At the r2SCAN, quasi-harmonic to first order, at constant pressure, with the electrons' part, if any level, Fe3GaGe2 (space group P6/mmm) shows a r2SCAN isobaric heat capacity at room temperature of 141.6 J/(mol K).

According to DFT (PBEsol), SnSi5 (space group P3m1) has a 298.15 K entropy of 142.68 J/(mol K).

At the r2SCAN, harmonic, at constant volume level, Sm4MgGa6Al6 (space group Im-3m) shows a lattice specific heat at 298 K in the harmonic approximation (r2SCAN) of 398 J/(mol K).

According to PBEsol+DMFT, BiNiO3 (space group R3c) (+2% uniaxial strain along [0001], other dimensions held) has an electronic specific heat coefficient Cel/T of 11.705 mJ/(mol K²).

According to PBEsol+DMFT, MnFe6 (space group C2/m) (under uniaxial strain of +2% in the [010] direction) (remark: not the ground state) has an electronic specific heat coefficient Cel/T of 54.768 mJ/(mol K²).

At the r2SCAN meta-GGA level, Ag2InSbSe4 (space group I-4m2) shows an E above hull of 71 meV per atom, an E_coh per atom of 2.92 eV atom⁻¹, an electronic DOS g(EF) of 0.24 per eV per atom, a band value of the electronic specific heat coefficient of 4.48 mJ/(mol K²), a crystallographic density Dx of 6.90 g cm⁻³ and a ΔHf (incl. SOC) of -0.314 eV atom⁻¹.

At the r2SCAN meta-GGA level, Ca2Rh4GeP3 (space group P-4m2) shows an E above hull of 83 meV per atom, an E_coh per atom of 4.96 eV atom⁻¹, an electronic DOS g(EF) of 0.37 per eV per atom, a band value of the electronic specific heat coefficient of 8.7 mJ/(mol K²) and a crystallographic density Dx of 6.68 g cm⁻³.

According to PBEsol+DMFT, C15 ScCo2 has an electronic specific heat coefficient Cel/T of 9.939 mJ/(mol K²). In experiments on it, the Sommerfeld coefficient is 18.39 mJ/(mol K²) (zero field, at 0 K, low-temperature heat capacity).

At the r2SCAN meta-GGA level, UGeS (space group P4/nmm) shows an E above hull of 0.0 meV per atom, an E_coh per atom of 5.33 eV atom⁻¹, an electronic DOS g(EF) of 0.91 per eV per atom, a band value of the electronic specific heat coefficient of 6.42 mJ/(mol K²), a crystallographic density Dx of 8.97 g cm⁻³ and a ΔHf (incl. SOC) of -1.227 eV atom⁻¹. In the lab, UGeS (P4/nmm) shows a density of 9.43 g/cm³ (tetragonal, X-ray density).

At the PBEsol+DMFT level, the Ti3Au5(110) surface (space group P4/mmm) (4.8 Å slab) shows an electronic specific heat coefficient Cel/T of 69.408 mJ/(mol K²).

At the r2SCAN meta-GGA level, PtGaSi (space group F-43m) shows an E above hull of 26 meV per atom, an E_coh per atom of 4.94 eV atom⁻¹, an electronic DOS g(EF) of 0.34 per eV per atom, a band value of the electronic specific heat coefficient of 2.37 mJ/(mol K²), a crystallographic density Dx of 9.74 g cm⁻³ and a ΔHf (incl. SOC) of -0.542 eV atom⁻¹.

At the PBEsol+DMFT level, RuAu2O5 (space group I4mm) shows an electronic specific heat coefficient Cel/T of 5.360 mJ/(mol K²).

According to r2SCAN meta-GGA, Cu6Zn3Ga2 (space group C2/m) has an E above hull of 87 meV per atom, an E_coh per atom of 3.08 eV atom⁻¹, an electronic DOS g(EF) of 0.20 per eV per atom, a band value of the electronic specific heat coefficient of 5.1 mJ/(mol K²) and a crystallographic density Dx of 8.27 g cm⁻³.

According to r2SCAN meta-GGA, delafossite CuScO2 (space group R-3m) has a volume V at room temperature of 12.81 Å³ per atom, a ρ(300 K) of 4.55 g cm⁻³, a bulk modulus without zero-point or thermal effects of 143 GPa, a bulk modulus K at T = 0 K of 140 GPa, a bulk modulus K at room temperature of 139 GPa and a heat capacity at constant pressure (T = 300 K) of 78.8 J/(mol K). When it is measured, the volume is 12.75 Å³/atom (diffraction).

According to PBEsol+DMFT, TaVTi4Ga2 (space group I4/mmm) (+2% biaxial strain in (001), no Poisson relaxation) has an electronic specific heat coefficient Cel/T of 74.896 mJ/(mol K²).

According to r2SCAN meta-GGA, La2Rh3PdSn4 (space group P-4m2) has an E above hull of 14 meV per atom, an E_coh per atom of 4.95 eV atom⁻¹, an electronic DOS g(EF) of 0.66 per eV per atom, a band value of the electronic specific heat coefficient of 15.7 mJ/(mol K²), a crystallographic density Dx of 8.77 g cm⁻³ and a ΔHf (incl. SOC) of -0.813 eV atom⁻¹.